Simulation summary

Fe3GeN in P-4m2 by r2SCAN meta-GGA → mean atomic volume 11.5 A^3/atom
FeCoGe4 in I4/mcm by r2SCAN meta-GGA → mean atomic volume 14.4 A^3/atom
TaW2Ga in P4/mmm by r2SCAN+rVV10 → mean atomic volume 16.0 A^3/atom
scandium monosulfide in P63/mmc by r2SCAN meta-GGA → mean atomic volume 18.0 A^3/atom [observed: ScS (Fm-3m): volume 17.23 Å³/atom (diffraction)]
Ba2SrSnO in P4/mmm by r2SCAN+D3(BJ) → mean atomic volume 30.8 A^3/atom
BiFeO in P2/c by r2SCAN+rVV10 → mean atomic volume 18.4 A^3/atom
silver niobium oxide in Cmcm by r2SCAN meta-GGA → mean atomic volume 12.1 A^3/atom [observed: AgNbO3 (Pbcm): volume 12.15 Å³/atom (292 K, diffraction)]
VRuTaO6 in P42nm by DFT (PBEsol) → mean atomic volume 10.5 A^3/atom
Rh6ZnAs4 in P-6m2 by r2SCAN meta-GGA → mean atomic volume 15.0 A^3/atom
γ-lithium nitridoborate by r2SCAN meta-GGA → mean atomic volume 9.2 A^3/atom [observed: Li3BN2 (P42/mnm): volume 9.45 Å³/atom (diffraction)]
Fr4RhO5 in I4 by r2SCAN meta-GGA → mean atomic volume 24.5 A^3/atom
2H-barium nickelate in P63/mmc by DFT (PBEsol) → mean atomic volume 12.9 A^3/atom [observed: volume 13.20 Å³/atom (diffraction)]
W2MoSe4Te2 in P3m1, +1.5% isotropic strain within the (0001) plane by r2SCAN+D3(BJ) → mean atomic volume 23.3 A^3/atom
Tl8HgS4 in R-3m by r2SCAN+rVV10 → mean atomic volume 31.6 A^3/atom
Ti2Ni in I4/mmm by DFT (PBEsol) → mean atomic volume 14.1 A^3/atom [observed: Ti2Ni (Fd-3m): volume 15.11 Å³/atom (diffraction)]
MnPd2Pb in Fm-3m, +2.4% isotropic strain within the (001) plane by HSE06 hybrid DFT → mean atomic volume 17.7 A^3/atom
ScAgSeTe in R-3m, external pressure of 1 GPa by r2SCAN meta-GGA → mean atomic volume 24.5 A^3/atom
Y5Sc3Bi6As2 in R-3m by DFT (PBEsol) → mean atomic volume 27.3 A^3/atom
MoAl in Cmcm by PET-MAD-S 1.6 (machine-learned potential) → mean atomic volume 15.1 A^3/atom
RbPdH2F8 in P-1 by r2SCAN meta-GGA → mean atomic volume 14.5 A^3/atom
RbTl2UI8 in P-1 by r2SCAN+U → mean atomic volume 47.9 A^3/atom
Ba3SrMg2Si4O14 in Cm, +1% uniaxial deformation along [010] by DFT (PBEsol) → mean atomic volume 14.9 A^3/atom
K2GaInO4 in P2/m by r2SCAN+D3(BJ)-ATM → mean atomic volume 13.2 A^3/atom
ScIr5 in Cmmm by r2SCAN meta-GGA → mean atomic volume 14.8 A^3/atom
TiNb2In in P4/mmm by r2SCAN meta-GGA → mean atomic volume 18.3 A^3/atom
lanthanum tritelluride in Cmcm by optB86b-vdW → mean atomic volume 32.0 A^3/atom
HfS2Br2 in P-1 by r2SCAN+rVV10 → mean atomic volume 25.9 A^3/atom
C10H8BrP3O2 in P21/m by r2SCAN+D3(BJ) → mean atomic volume 13.5 A^3/atom
C12H8N2O6S in P21 by r2SCAN+rVV10 → mean atomic volume 10.3 A^3/atom
Sr2La2LiCuS2Te4 in Amm2, 1/1 SL by DFT (PBEsol) → mean atomic volume 27.6 A^3/atom
RaTi(AsO4)2 in C2/m by r2SCAN meta-GGA → mean atomic volume 15.3 A^3/atom
AuLi4 in I4/m by r2SCAN meta-GGA → mean atomic volume 16.0 A^3/atom